DFT results

compound, space group, system, method, remark, result, experiment
V3O5, P2/c, -, hybrid DFT (HSE06), -, theoretical minimum direct band gap 1.80 eV, "optical gap 0.62 eV (semiconducting low-temperature phase, single crystal, 296 K, direct-transition plot, approximate, reflectance)"
Sr₂O₂F₂, "C2/m, No. 12", p-type transport, HSE06+SOC, -, Seebeck coefficient at room temperature and a carrier concentration of 1e+18 cm⁻³ 655 uV/K; Seebeck coefficient at room temperature and a carrier concentration of 1e+19 cm⁻³ 457 uV/K; Seebeck coefficient at room temperature and a carrier concentration of 1e+20 cm⁻³ 259 uV/K; Seebeck coefficient at room temperature and a carrier concentration of 1e+21 cm⁻³ 72 uV/K, -
Sn₂Sb₂Te₄S, "P-3m1, No. 164", -, DFT (r2SCAN), -, formation energy per atom -0.21 eV/atom, -
Cs2HgMnBr6, Fm-3m, -, r2SCAN+U+rVV10, -, closest Mn–Br contact distance 2.67 angstrom; closest Hg–Br contact distance 2.79 angstrom; closest Cs–Br contact distance 3.86 angstrom, -
Zn₂Pt₅Mn, "I4/mmm, No. 139", -, DFT (r2SCAN), -, ρλ along the worst axis 23.0 ×10⁻¹⁶ Ω m², -
ZnGa₂O₄(100) [Fd-3m]/GeTe(100) [Fm-3m] interface, -, -, r2SCAN+rVV10, -, shortest interfacial contact distance 1.89 angstrom; dipole potential step across the interface 0.811 eV, -
Zr₄CN₃, "R-3m, No. 166", at 9 GPa, PET-MAD-S 1.6 (machine-learned potential), -, average volume per atom 11.9 Å^3/atom, -
CuPd₄Fe, "Cmmm, No. 65", -, DFT (r2SCAN), -, bare conduction-electron plasma energy Ep 5.65 eV; lowest principal unscreened plasma frequency 5.16 eV; plasmonic figure of merit −ε′/ε″ at 633 nm 0.59; solar absorptance at zero transmittance 31 %; VLT (10 nm film) 20 %; hyperbolic bandwidth 0.00 eV, -
C₈H₆Br₂Cu₂N₄, "P2₁/c, No. 14", -, r2SCAN+rVV10 shifted to the HSE06 gap, -, theoretical E_onset − Eg 0.11 eV; direct absorption onset at α = 10 μm⁻¹ 1.83 eV; coefficient of direct absorption for 589 nm light 30 per μm; ideal PCE at 0.5 μm absorber thickness (direct transitions only) 25.3 %, -
Au2Bi, Fd-3m, -, DFT (r2SCAN), -, ε2^inter(0.5 eV) 24; ε2^inter(0.75 eV) 26; ε2^inter(1 eV) 31; ε2^inter(1.25 eV) 34; ε2^inter(1.5 eV) 28; ε2^inter(2 eV) 22, -
Sr₃BaNa₈, "P3m1, No. 156", -, DFT (r2SCAN), -, average volume of sodium atoms by Bader partitioning 20.7 Å3; average volume of barium atoms by Bader partitioning 56.0 Å3; average volume of strontium atoms by Bader partitioning 101.2 Å3, -
B₄P₃N, "Imm2, No. 44", +3% equibiaxial strain in (010), r2SCAN+rVV10, -, wavenumber of the lowest-lying optical phonon at the Brillouin zone centre (negative if imaginary) 99.74 1/cm, -
Ta₂GdK₂RbO₈, "P-3m1, No. 164", -, hybrid DFT (HSE06), -, theoretical energy band gap 5.80 eV, -
Sn₂Cd₂AsP₃, "C2, No. 5", point defect v_{As}, DD-RSH-CAM, -, (0/+) donor level above the valence band 0.40 eV; donor ionization energy (0/+) 0.60 eV; acceptor ionization energy (−/0) 0.64 eV; (−/0) acceptor level below the conduction band 0.36 eV, -
BeZnTe₂, "I-42d, No. 122", -, HSE06+D3, -, net magnetic moment μ 0.00 μB per atom, -
amorphous Ta₀.₅₇La₀.₄₃O₂.₀₇, -, -, r2SCAN+rVV10, a learned potential made the glass, "constant-volume specific heat (harmonic approximation, 100 K) 0.142 J g⁻¹ K⁻¹; constant-volume specific heat (harmonic approximation, 150 K) 0.201 J g⁻¹ K⁻¹; constant-volume specific heat (harmonic approximation, 200 K) 0.245 J g⁻¹ K⁻¹; constant-volume specific heat (harmonic approximation, 250 K) 0.278 J g⁻¹ K⁻¹; constant-volume specific heat (harmonic approximation, 300 K) 0.302 J g⁻¹ K⁻¹; constant-volume specific heat (harmonic approximation, 400 K) 0.333 J g⁻¹ K⁻¹", -
rocksaline MoMgN₂, -, -, DFT (r2SCAN), -, average volume per atom 9.6 Å^3/atom, "volume 9.68 Å³/atom (298 K, diffraction)"
Hf3Fe2Co, P4/mmm, -, DFT (r2SCAN), -, "bare plasma frequency ωpl 3.49 eV; square root of the mean-square Fermi velocity 4.14 ×10⁵ m/s; figure of merit ρ0λ 17.9 ×10⁻¹⁶ Ω m²; smallest intraband plasma frequency 3.45 eV; ωp,max 3.57 eV; ρλ along the most favorable axis 17.4 ×10⁻¹⁶ Ω m²", -
"amorphous O-Al (40 at.% Al, balance O)", -, point defect Ni_{Al}, hybrid DFT (HSE06), this method missed its lab check; a learned potential made the glass, "trap level σ over sites (vertical transition +1 → 0, energies from Ev) 0.42 eV; trap level σ over sites (vertical transition 0 → -1, energies from Ev) 0.44 eV; trap level σ over sites (vertical transition -1 → 0, energies from Ev) 0.28 eV; trap level σ over sites (vertical transition -2 → -1, energies from Ev) 0.70 eV", -
Ni₂RuSi₄, "R-3m, No. 166", -, RPA@r2SCAN, -, formation energy per atom -0.24 eV/atom, -
interface of Ge with ZnS₀.₀₆₂₅Se₀.₉₃₇₅ (substrate: GaAs(110)), -, -, HSE06+SOC, -, ΔEv (Ge relative to ZnS₀.₀₆₂₅Se₀.₉₃₇₅) 1.58 eV; theoretical Eg(Ge) 0.711 eV; theoretical Eg(ZnS₀.₀₆₂₅Se₀.₉₃₇₅) 2.33 eV, -
Ni₂MnBa₂, "P-3m1, No. 164", -, r2SCAN+rVV10, -, crystal density 5.16 g/cm³; formation energy with respect to competing phases 115 meV atom⁻¹; cohesive energy 3.57 eV/atom; density of states at the Fermi level 0.58 per eV per atom, -
SnZn₃Ir₂Ca₂, "Cm, No. 8", -, DFT (r2SCAN), -, average volume per atom 20.0 Å^3/atom, -
SrPd2Ag4, I4/mmm, -, DFT (r2SCAN), -, ratio of absorption cross-section to particle volume for a small sphere suspended in water at wavelengths of 400 to 700 nm 26 μm²/μm³; ratio of absorption cross-section to particle volume for a small sphere suspended in water at wavelengths of 700 to 1350 nm 5.0 μm²/μm³, -